Computed values

Task: estimate the r2SCAN meta-GGA result for orthorhombic Rh<sub>5</sub>GeB<sub>2</sub> [#71].
Answer: mean Bader charge (Rh) -0.12 e, mean Bader charge (Ge) 0.29 e and mean Bader charge (B) 0.15 e

Q: What does HSE06 hybrid DFT give for a random alloy of GeTe0.867Se0.133 [R3m]?
A: The calculated band gap with spin-orbit coupling is 0.67 eV, the calculated least direct gap is 0.94 eV and the calculated gap bowing is -0.22 eV.

Q: What does r2SCAN+U give for BaFeSi4O10 [P21212] (at 300 K)?
A: The median speed (heat carriers) is 2.0 km/s.

Task: estimate the r2SCAN meta-GGA result for CdK2RbH5 [#140].
Answer: energy above hull 0.0 meV/atom, cohesive energy 1.94 eV/atom and density 2.67 g/cm³

Task: estimate the N12-SX result for cubic HgPb<sub>3</sub>S<sub>4</sub> [#215].
Answer: volume 33.2 Å³ per atom

Q: What does r2SCAN meta-GGA give for monoclinic NiRh<sub>6</sub>Ir [#12]?
A: The net moment is 0.00 μB per atom.

Task: estimate the r2SCAN + SOC result for cubic MnN [#216].
Answer: orbital moments (spins along [110], N) -0.001 μB

Q: What does r2SCAN meta-GGA give for NaLi2CuH4 [I-42m]?
A: The field gradient Vzz (Na) is 0.61 ×10²¹ V/m², the field gradient's asymmetry (Na) is 0.00, the quadrupole coupling size (Na) is 1.54 MHz, the highest NQR line (Na) is 0.769 MHz, the field gradient Vzz (Li) is 0.103 ×10²¹ V/m² and the field gradient's asymmetry (Li) is 0.00.

In experiments on TiO2 (P21/c), the volume is 8.68 Å³/atom (diffraction).
Task: estimate the HSE06 hybrid DFT result for baddeleyite TiO<sub>2</sub>.
Answer: volume 9.6 Å³ per atom

Task: estimate the r2SCAN meta-GGA result for tetragonal CeCoGe [#129].
Answer: energy of formation -0.58 eV per atom

Task: estimate the r2SCAN+U result for Fe3O2F4 [C2].
Answer: energy of formation -2.22 eV per atom

Task: estimate the TASK result for the (110) surface of BeGeAs2 [I-42d] (11.4 Å film).
Answer: surface electron affinity 4.46 eV

Q: What does r2SCAN meta-GGA give for CaCuAs [P63/mmc] (at 600 K)?
A: The lattice thermal conductivity (a) is 3.1 W/(m K), the lattice thermal conductivity (b) is 3.1 W/(m K) and the lattice thermal conductivity (c) is 1.6 W/(m K).

Q: What does r2SCAN+rVV10 give for monoclinic Rb<sub>2</sub>KPuBr<sub>6</sub> [#14]?
A: The energy of formation is -1.99 eV per atom.

Q: What does DD-RSH-CAM give for a Li-on-Sn substitution in rutile SnO<sub>2</sub> [#136] (remark: further charges may be stable)?
A: The emission width at 300 K (hole capture at charge -2) is 0.71 eV.

Experiment gives IrGa (Pm-3m) a volume of 13.55 Å³/atom (diffraction).
Task: estimate the PET-OMat-S (machine-learned potential) result for orthorhombic IrGa [#62].
Answer: volume 15.3 Å³ per atom

Q: What does HSE06 hybrid DFT give for a Ru-on-Y substitution in Y<sub>3</sub>Al<sub>5</sub>O<sub>12</sub> garnet?
A: The transition level above valence band (+2/+1) is 0.87 eV, the transition level below conduction band (+2/+1) is 5.43 eV, the transition level above valence band (+1/0) is 2.21 eV, the transition level below conduction band (+1/0) is 4.09 eV, the transition level above valence band (0/-1) is 3.75 eV and the transition level below conduction band (0/-1) is 2.56 eV.

Task: estimate the r2SCAN+rVV10 result for Pm-3m LuPd(100) on P42/mnm GeO2(100).
Answer: shortest distance across 2.15 Å and interface dipole -1.69 eV

Q: What does r2SCAN meta-GGA give for the germanium–zinc anti-site defect pair in tetragonal Sr<sub>2</sub>ZnGe<sub>2</sub>OS<sub>6</sub> [#113] (charge: 0)?
A: The energy to exchange two nearby atoms is 1.65 eV.

Task: estimate the r2SCAN meta-GGA result for monoclinic CoRu<sub>3</sub>Sn [#8].
Answer: energy of formation 0.21 eV per atom

Task: estimate the DFT (PBEsol) result for the (110) facet of tetragonal Ta<sub>2</sub>Ir<sub>2</sub>AlSb [#122] (t<sub>film</sub> = 4.3 Å).
Answer: surface energy 2.23 J/m²

Task: estimate the r2SCAN+rVV10 result for amorphous Si53Al47 oxynitride with 29% N (remark: a learned potential made the glass).
Answer: density 2.911 g/cm³, Young's modulus 143.968 GPa, mean coordination of the cations 4.157, mean bond length 1.754 Å and formation energy -2.452 eV/atom

Q: What does HSE06 hybrid DFT give for Hf2CuAg [Cmm2]?
A: The density of states within about 0.4 eV of the Fermi level is 0.434 states/eV per atom and the energy of mixing from HfCu and HfAg in the P4/nmm structure is 12.13 meV/atom.

Q: What does DFT (PBEsol) give for Mg6SnSiO2 [P4/mmm]?
A: The density of states within about 0.2 eV of the Fermi level is 0.098 states/eV per atom, the shear modulus (Hill average) is 53.53 GPa, the Young's modulus (Hill average) is 131.3 GPa, the elastic constant C11 is 150.5 GPa, the elastic constant C12 is 34.01 GPa and the elastic constant C13 is 51.58 GPa.

Task: estimate the DD-RSH-CAM result for a La-on-Ti substitution in tetragonal BaTiO<sub>3</sub> [#99] (remark: further charges may be stable; By its imaginary polar vibration the perfect crystal would distort at 0 K, and these numbers are for the undistorted form).
Answer: emission width at 300 K (electron capture at charge 0) 0.72 eV

Task: estimate the r2SCAN+rVV10 result for CH3O7PrS [P43].
Answer: electron density of states mass 7.7 m_e, effective density of conduction states at 300 K 5.4e+20 per cm³, distance to the next conduction band 0.01 eV, hole mass 4.3 m_e, hole density of states mass 3.9 m_e and effective density of valence states at 300 K 1.9e+20 per cm³

Task: estimate the r2SCAN meta-GGA result for rhombohedral Ba<sub>2</sub>Pt<sub>6</sub>GaGe [#166].
Answer: energy of formation -0.77 eV per atom

Task: estimate the r2SCAN with HSE06 band edges result for a N-on-O substitution in hexagonal InGaO<sub>3</sub> [#194] (Wyckoff site 2b, x = 0, y = 0, z = 0.25).
Answer: zero phonon line (hole capture at charge -1) 2.77 eV, relaxation energy (hole capture at charge -1) 1.26 eV, mean phonon energy (hole capture at charge -1) 43 meV, lower bound on the Huang Rhys factor (hole capture at charge -1) 29.6, classical barrier to nonradiative capture (hole capture at charge -1) 0.45 eV and emission peak if radiative (hole capture at charge -1) 1.51 eV

Q: What does PBE0 give for the complex formed by a Mg-on-B substitution and a Be-on-B substitution in h-BN (remark: Be_B–Mg_B(+2) can rearrange into a lower defect; the host may rearrange around Be_B–Mg_B(+1))?
A: The transition level above valence band (+2/+1) is 0.61 eV.

Q: What does r2SCAN+rVV10 give for orthorhombic MoGaAl [#38]?
A: The bulk modulus is 165 GPa.

In the lab, unstrained CaFCl (PbFCl type, P4/nmm) shows a = 3.9 Å.
Q: What does HSE06 hybrid DFT give for rorisite (CaFCl) [#129] (-2.4% equibiaxial strain in (001))?
A: The lattice constant a is 3.790 Å, the lattice constant c is 7.373 Å, the density is 2.964 g/cm³, the mean distance to the nearest neighbour is 2.530 Å, the shortest distance from Cl to its first shell of neighbours is 2.925 Å and the longest distance from Cl to its first shell of neighbours is 3.539 Å.

Task: estimate the r2SCAN meta-GGA result for hexagonal Y<sub>7</sub>Ni<sub>3</sub> [#186].
Answer: states at the Fermi level 1.20 per eV per atom